Calculated properties

We ran r²SCAN+SOC on holes in Sr2GeTe2S2 (P21/m, monoclinic) (remark: The undoped crystal's own electrons and holes change the coefficient by 10 μV/K or more up to 10¹⁸ per cm³ at 600 K and up to 10¹⁹ at 900 K, and the second set's often at heavier doping and lower temperature too. Those values hang on the gap, and on giving electrons and holes the same relaxation time. r2SCAN usually makes a gap too narrow. HSE06 gives these bands a gap of 0.99 eV) and found that its thermoelectric power at 600 K and a carrier density of 1e+18 cm⁻³ is 490 uV/K, its thermoelectric power at 600 K and a carrier density of 1e+19 cm⁻³ is 314 uV/K and its thermoelectric power at 600 K and a carrier density of 1e+20 cm⁻³ is 142 uV/K. When Mg incorporated on the Cu sublattice in sulvanite-type copper vanadium telluride is calculated with r²SCAN+rVV10 with HSE06 band edges (remark: further charges may be stable), the zero-phonon line (ZPL) for electron capture at q = +1 is 0.67 eV, the reorganization energy for electron capture by the q = +1 defect is 0.04 eV, the peak emission energy E_em for electron capture at charge +1 (if radiative) is 0.63 eV and the PL FWHM (300 K, electron capture, initial charge +1) is 0.11 eV. We ran r²SCAN+rVV10 on ScInTe3 (Cmc21) and found that its % change in a per 1% change in cell volume is 0.20, its percent change in lattice parameter b per 1% change in volume is 0.59 and its percent change in lattice parameter c per 1% change in volume is 0.21. We ran r²SCAN+U on the thallium bismuth cobalt fluoride TlBiCoF6 (P3, trigonal) and found that its m*_DOS (electrons) is 6.8 m_0, its effective density of states for electrons at T = 300 K is 4.5e+20 per cm³, its ΔE to next CB (same spin) is 0.11 eV, its separation between E_c↑ and E_c↓ is 0.27 eV, its valence-band hole effective mass is 7.2 m_0 and its m_dh* is 7.4 m_0. When CoFe0.5Al0.5 (Pm-3m) is measured, the ordered moment is 2.68 μB (film, 10 nm, for Fe, 300 K, XMCD sum rules). We ran optB88-vdW on L21 AlFeCo2 (uniaxially strained by +1.5% along [111]) and found that its D(E) averaged from about 0.2 eV below to about 0.2 eV above E_F is 0.284 states/eV per atom, its average Fermi velocity is 5.953 10⁵ m/s, its spin polarization near the Fermi level is 51.35 %, its maximum spin magnetic moment on a single atom is 2.702 μB, its E_strained − E_unstrained is 2.395 meV/atom and its σ (uniaxial, tension positive) is 4.516 GPa. We ran r²SCAN+rVV10 and r²SCAN on Se2F (P1) (remark: signs depend on the cell's orientation) and found that its piezoelectric stress constant (e11) is 0.17 C/m2, its piezoelectric stress constant (e12) is 0.10 C/m2, its piezoelectric stress constant (e13) is 0.38 C/m2, its piezoelectric stress constant (e14) is 0.10 C/m2, its piezoelectric stress constant (e15) is -0.12 C/m2 and its piezoelectric stress constant (e16) is 0.04 C/m2. We ran r2SCAN on a neutral vacancy on the Ti sublattice in titanium arsenide (P63/mmc, hexagonal) (Ti-rich growth conditions) and found that its formation energy E_f is 2.3 eV. We ran r2SCAN on intermetallic SrAgZn3 (Cmcm, orthorhombic) and found that its average net Bader charge per Sr atom is 1.40 e, its average net Bader charge per Ag atom is -0.70 e and its average net Bader charge per Zn atom is -0.23 e. When the strontium gallium aluminum selenide Sr2GaAlSe5 (Cmc21, orthorhombic) is calculated with r²SCAN+rVV10, the V_zz(Ga) is 3.80 ×10²¹ V/m², the gallium electric field gradient (EFG) asymmetry parameter is 0.76, the magnitude of e²qQ/h at the Ga site is 15.7 MHz, the maximum gallium nuclear quadrupole resonance (NQR) frequency is 8.59 MHz, the V_zz(Al) is 0.71 ×10²¹ V/m² and the aluminum electric field gradient (EFG) asymmetry parameter is 0.60. We ran r2SCAN on intermetallic Ca4In2Sn5 (P2/m, monoclinic) and found that its density of states at the Fermi energy is 0.39 per eV per atom. We ran r2SCAN on the yttrium zinc sulfide Y4ZnS3 (I4/mmm, tetragonal) and found that its average net Bader charge per Y atom is 1.70 e, its average net Bader charge per Zn atom is -1.87 e and its average net Bader charge per S atom is -1.64 e. We ran HSE06 on Cd3Zn17O20 (P-4) and found that its volume per atom is 12 Å³ per atom.